Measured properties

By experiment, one obtains for CuInTe2 (I-42d, 16 atoms per cell, X-ray diffraction) a cell volume V of 473.1 Å³.